We ran r2SCAN meta-GGA on Mg₂(BO₃)F (R3̄c, No. 167) and found that its ΔE_hull is 103 meV atom⁻¹, its energy of cohesion is 5.72 eV atom⁻¹ and its density is 1.90 g cm⁻³.

We ran HSEsol on MnFe4 (Fmmm) and found that its density of states within about 0.2 eV of the Fermi energy is 0.519 states/eV per atom, its spin polarization ratio near the Fermi energy is -47.08 % and its largest local spin magnetic moment μ_spin is 2.875 μ_B.

We ran r2SCAN meta-GGA on Ga₂P₃O₉F₃ (P6₃/m, No. 176) and found that its bulk modulus B0 is 34 GPa.

When Ta₅NbMn₄ (P4/mmm, No. 123) is calculated with r2SCAN meta-GGA, the shortest Ta–Mn distance is 2.64 Å and the shortest Ta–Nb distance is 2.86 Å.

We ran B3LYP on chalcopyrite silver aluminum telluride (on the r2SCAN+rVV10 structure) and found that its calculated min. direct gap is 2.40 eV. Measurements on it find a band gap of 2.35 eV.

We ran r2SCAN meta-GGA on Mg₂ZrNi₉ (R3̄m, No. 166) and found that its number of 4d electrons per zirconium atom in filled states is 3.1, its occupied Zr 4d band centre relative to EF is -2.86 eV, its number of 3d electrons per nickel atom in filled states is 8.9 and its occupied Ni 3d band centre relative to EF is -2.08 eV.

When Cu(001) on TiO2-ended BaTiO3(001) (cubic perovskite structure) is calculated with r2SCAN+rVV10 (remark: this method failed a lab check: a work of adhesion's change between two substrates), the separation work is 1.34 J m⁻², the work of adhesion (limited to the metal's work of cohesion) is 1.34 J m⁻² and the equilibrium contact angle is 110 degrees.

We ran HSE06 hybrid DFT on LaAs₂P₃ (P2₁/m, No. 11) and found that its E_f is -0.63 eV atom⁻¹.

We ran r2SCAN with HSE06 band edges on a native Sn interstitial in YSnF₇ (P2₁/c, No. 14) (remark: further charges may be stable) and found that its zero-phonon energy for hole capture at a centre of charge 0 is 4.71 eV, its Franck–Condon shift for hole capture at charge 0 is 1.75 eV, its average phonon energy ⟨ħω⟩ for hole trapping at a defect of charge 0 is 40 meV, its lower bound on the Huang–Rhys factor S for hole capture in charge state 0 is 44.4, its classical barrier for nonradiative hole capture in charge state 0 is 1.25 eV and its luminescence peak if a centre of charge 0 captures a hole radiatively is 2.96 eV.

We ran r2SCAN+rVV10 on neodymium(III) telluride (Nd₂Te₃) (Pnma, No. 62) and found that its shear modulus μ is 28.8 GPa, its elastic modulus (E) is 73.6 GPa, its transverse contraction ratio is 0.28, its density is 6.86 g cm⁻³, its bulk modulus under hydrostatic loading is 54.6 GPa and its universal anisotropy index (5G_V/GR + KV/KR − 6) is 0.17. In the lab, it shows a density of 7 g/cm³ (orthorhombic, 298 K).

When Y₃Zr₂Sb₃ (P4/mmm, No. 123) (spin-orbit: if heavy) is calculated with the Boltzmann equation for a metal (r2SCAN, scaled by Ziman's formula, with PBEsol's spin-orbit correction), the phonon-limited resistivity at 77 K from the Ziman formula (r2SCAN, including any spin-orbit correction) is 7.86 uOhm cm.

We ran PET-OMat-S (machine-learned potential) on LaCuAu₂ (I4/mmm, No. 139) and found that its lowest ω_opt(Γ) (< 0 if imaginary) is 45.16 cm^-1.

When Y2SnSi2 (P4/mbm) is calculated with r2SCAN meta-GGA, the λ_dip (reflectance) is 460 nm and the reflectivity at the dip is 49 %.

When SrGeTeO₆ (P312, No. 149) is calculated with r2SCAN meta-GGA, the mh* (ab plane) is 9.2 m_0 and the hole mass parallel to the c-axis is 6.4 m_0.

When YCrIrO₆ (P3̄1c, No. 163) is calculated with r2SCAN with spin–orbit coupling, the magneto-crystalline anisotropy energy density K_MCA is 14.3 MJ/m³ and the magneto-crystalline anisotropy energy E_MCA is 4.9 meV per magnetic atom.

We ran r2SCAN+rVV10 with HSE06 band edges on hexagonal tungsten diselenide (0001) covered by cubic platinum diphosphide (110), lattice match 2 and found that its VBO (PtP₂ relative to WSe₂) is -0.300 eV and its CBO (PtP₂ relative to WSe₂) is 0.0419 eV.

When antimony selenide (Sb₂Se₃) (P2₁/m, No. 11) is calculated with r2SCAN+rVV10, the number of 5s electrons per antimony atom in filled states is 1.9, the band center ε_5s − E_VBM of occupied Sb states is -8.81 eV, the number of 5p electrons per antimony atom in filled states is 2.5, the number of 4p electrons per selenium atom in filled states is 4.4 and the band center ε_4p − E_VBM of occupied Se states is -2.91 eV.

When the (101) surface of BaRh2GaGe (I4mm) (ending in Ge over Rh and, on the other side, ending in Ga over Rh) is calculated with r2SCAN meta-GGA, the average surface energy is 1.24 J m⁻² and the tensile surface stress averaged over both faces and all in-plane directions is 0.2 N/m.

When a native Ba interstitial in BaAl₄O₇ (Pmn2₁, No. 31) is calculated with r2SCAN with HSE06 band edges (remark: further charges may be stable), the transition level ε(+/2+) measured from the VBM is 5.13 eV.

When Cs₂SiTeS₂ (C2/m, No. 12) is calculated with r2SCAN+rVV10, the ΔE_hull is 15 meV atom⁻¹, the energy of cohesion is 3.68 eV atom⁻¹, the density is 3.58 g cm⁻³ and the formation energy with SOC is -1.168 eV atom⁻¹.

We ran r2SCAN meta-GGA on Fr2MnI5Cl (I4mm) and found that its net spin moment is 0.34 μ_B/atom.

We ran r2SCAN meta-GGA on CuGaO2 (P21) and found that its density is 5.76 g cm⁻³ and its energy of cohesion is 4.44 eV atom⁻¹. As measured, CuGaO2 (R-3m) has a density of 6.034 g/cm³ (X-ray).

We ran optB88-vdW on TiZr2Al (I4/mmm) and found that its density of states within about 0.2 eV of the Fermi energy is 1.036 states/eV per atom and its average Fermi velocity is 2.854 10⁵ m/s.

When Sm₂Rh₃Ge (R3̄m, No. 166) is calculated with r2SCAN meta-GGA, the number of 5d electrons per samarium atom in filled states is 2.1, the occupied Sm 5d band centre relative to EF is -2.72 eV, the number of 4d electrons per rhodium atom in filled states is 8.4, the occupied Rh 4d band centre relative to EF is -2.56 eV, the number of 4s electrons per germanium atom in filled states is 1.3 and the occupied Ge 4s band centre relative to EF is -9.64 eV.